PBE+D3 run on 3C-SiC in F-43m, +1% uniaxial strain along [110] (remark: doubtful) finished: hole effective mass (harmonic mean over directions) = 0.494 m₀, E_strained − E_unstrained = 1.430 meV per atom, stress along the uniaxial loading direction (positive for tension) = 4.409 GPa [observed: unstrained SiC (3C, F-43m): hole mass 0.45 m_e]
WC run on cubic AgCl6Cs2Sb, +2.4% biaxial strain in the (111) plane finished: hole effective mass (harmonic mean over directions) = 0.360 m₀, E_strained − E_unstrained = 3.949 meV per atom, average in-plane stress (tensile positive) = 0.875 GPa
DFT-PBEsol run on Nowotny–Juza AsLiMg, at 20 GPa finished: hole effective mass (harmonic mean over directions) = 0.321 m₀
DFT (LDA) run on Rb3NaBr4 in Pm-3m finished: hole effective mass (harmonic mean over directions) = 1.058 m₀, Voigt–Reuss–Hill shear modulus = 8.66 GPa, polycrystalline Young's modulus (Hill) = 22.62 GPa, largest normal-mode wavenumber at the simulation cell's Brillouin-zone center = 123.5 cm-1, Poisson's ratio from the Hill-averaged bulk and shear moduli = 0.306, isotropic aggregate V_P = 2.942 km s⁻¹
DFT-PBEsol run on SiO2 in P6222, +1.5% biaxial strain in the (10-10) plane (remark: doubtful) finished: hole effective mass (harmonic mean over directions) = 2.937 m₀
DFT-PBE run on defect chalcopyrite HgIn2Te4 in I-4 finished: hole effective mass (harmonic mean over directions) = 0.142 m₀
DFT-PBEsol run on CaF2 in Fm-3m finished: hole effective mass (harmonic mean over directions) = 1.901 m₀, Voigt–Reuss–Hill shear modulus = 42.07 GPa, polycrystalline Young's modulus (Hill) = 108.8 GPa, C11 = 166.0 GPa, C12 = 48.18 GPa [observed: shear modulus 44.4 GPa (fluorite), Young's modulus 110.7 GPa (273.1 K, Hill average of single-crystal constants), C11 164 GPa (cubic, single crystal, 298 K), C12 43.98 GPa (single crystal, 298 K)]
PBE+D3(BJ) run on C6Si5Sn in P31m finished: hole effective mass (harmonic mean over directions) = 0.681 m₀
DFT-PBE run on Br2HfN2Zr, ultrathin sheet, +6% uniaxial strain in its plane, at right angles to a shortest lattice vector finished: hole effective mass (harmonic mean over directions) = 1.496 m₀
PW91 run on ordered Mg0.5Zn0.5Se in P3m1 finished: hole effective mass (harmonic mean over directions) = 0.348 m₀
GLLB-SC run on cubic AsB in F-43m, +2% biaxial strain in the (001) plane finished: hole effective mass (harmonic mean over directions) = 0.218 m₀
PBEsol+D3(BJ) run on LiPZn in F-43m finished: hole effective mass (harmonic mean over directions) = 0.224 m₀
DFT-PBEsol run on ordered CaTe0.75S0.25 in Pm-3m finished: hole effective mass (harmonic mean over directions) = 0.320 m₀, Voigt–Reuss–Hill shear modulus = 27.78 GPa, polycrystalline Young's modulus (Hill) = 68.77 GPa, largest normal-mode wavenumber at the simulation cell's Brillouin-zone center = 203.9 cm-1, enthalpy of mixing ΔH_mix from the Fm-3m end members CaS and CaTe = 78.59 meV per atom, Poisson's ratio from the Hill-averaged bulk and shear moduli = 0.238
GLLB-SC run on BaO in Fm-3m, on the lattice of SrO finished: hole effective mass (harmonic mean over directions) = 0.833 m₀
PBEsol+D3(BJ) run on zinc-blende AlN finished: hole effective mass (harmonic mean over directions) = 0.699 m₀
revPBE run on AlGaN3Sc in I4mm, -1% biaxial strain in the (001) plane finished: hole effective mass (harmonic mean over directions) = 0.323 m₀, E_strained − E_unstrained = 2.490 meV per atom, average in-plane stress (tensile positive) = -3.611 GPa
DFT-PBEsol run on rutile O2Sn in P42/mnm, -1% biaxial strain in the (001) plane finished: hole effective mass (harmonic mean over directions) = 1.374 m₀, Voigt–Reuss–Hill shear modulus = 88.81 GPa, polycrystalline Young's modulus (Hill) = 232.9 GPa, C11 = 244.0 GPa, C12 = 181.4 GPa [observed: unstrained O2Sn (P42/mnm): shear modulus 101.7 GPa, Young's modulus 263 GPa (298 K), C11 261.7 GPa (single crystal), C12 177.2 GPa (single crystal)]
DFT-PBE run on LuO8Ta2Y in P2 finished: hole effective mass (harmonic mean over directions) = 1.808 m₀
DFT-PBE run on cubic BaF2 (remark: doubtful) finished: hole effective mass (harmonic mean over directions) = 4.247 m₀
DFT (LDA) run on BeO4S in I-4 (remark: doubtful) finished: hole effective mass (harmonic mean over directions) = 3.700 m₀
DFT (LDA) run on InGaO3 in Cm, +1% uniaxial strain along [001] finished: hole effective mass (harmonic mean over directions) = 1.843 m₀, E_strained − E_unstrained = 0.588 meV per atom, stress along the uniaxial loading direction (positive for tension) = 1.571 GPa
DFT-PBEsol run on MgN4Si2Zn in P21, -0.75% biaxial strain in the (001) plane finished: hole effective mass (harmonic mean over directions) = 1.262 m₀, E_strained − E_unstrained = 1.329 meV per atom, average in-plane stress (tensile positive) = -2.592 GPa
optB88-vdW run on B3N2P in I-4m2 (remark: doubtful) finished: hole effective mass (harmonic mean over directions) = 0.305 m₀
DFT-r2SCAN run on B3 AlAs, -0.8% biaxial strain in the (110) plane finished: hole effective mass (harmonic mean over directions) = 0.271 m₀, E_strained − E_unstrained = 1.553 meV per atom, average in-plane stress (tensile positive) = -1.321 GPa
DFT-PBE run on rock-salt BrNa finished: hole effective mass (harmonic mean over directions) = 1.054 m₀, Voigt–Reuss–Hill shear modulus = 11.24 GPa, polycrystalline Young's modulus (Hill) = 28.27 GPa, C11 = 38.52 GPa, C12 = 9.89 GPa, C44 = 9.56 GPa [observed: shear modulus 11.58 GPa (NaCl structure, polycrystal, 298 K, Voigt-Reuss-Hill average of single-crystal constants, from single-crystal elastic constants), Young's modulus 29 GPa, C11 38.7 GPa (rock-salt, single crystal, 293 K), C12 9.7 GPa (rock-salt, single crystal, 293 K), C44 9.98 GPa (cubic, single crystal, 300 K)]
DFT-PBE run on NaCl-type CsH finished: hole effective mass (harmonic mean over directions) = 0.756 m₀, Voigt–Reuss–Hill shear modulus = 6.83 GPa, polycrystalline Young's modulus (Hill) = 16.38 GPa, C11 = 20.85 GPa, C12 = 3.16 GPa
DFT-PBEsol run on NaNCO in R3m finished: hole effective mass (harmonic mean over directions) = 2.445 m₀, Voigt–Reuss–Hill shear modulus = 5.44 GPa, polycrystalline Young's modulus (Hill) = 15.31 GPa, C11 = 35.42 GPa, C12 = 12.52 GPa
DFT (LDA) run on SnSi7C8 in Cm, -3% uniaxial strain along [001] finished: hole effective mass (harmonic mean over directions) = 2.125 m₀
LAK run on brookite O2Ti, +0.5% biaxial strain in the (001) plane finished: hole effective mass (harmonic mean over directions) = 1.512 m₀ [observed: unstrained O2Ti (anatase, I41/amd): hole mass 0.8 m_e (298 K)]
DFT-PBEsol run on ZnSiN2 in R3m finished: hole effective mass (harmonic mean over directions) = 0.582 m₀, Voigt–Reuss–Hill shear modulus = 92.95 GPa, polycrystalline Young's modulus (Hill) = 239.2 GPa, C11 = 337.0 GPa, C12 = 123.5 GPa
DFT-PBEsol run on As4MgSi2Zn in I-4, -3.6% uniaxial strain along [110], other dimensions held finished: hole effective mass (harmonic mean over directions) = 0.221 m₀, E_strained − E_unstrained = 11.48 meV per atom, stress along the uniaxial loading direction (positive for tension) = -4.608 GPa
DFT (LDA) run on AsInNY in P3m1 finished: hole effective mass (harmonic mean over directions) = 0.181 m₀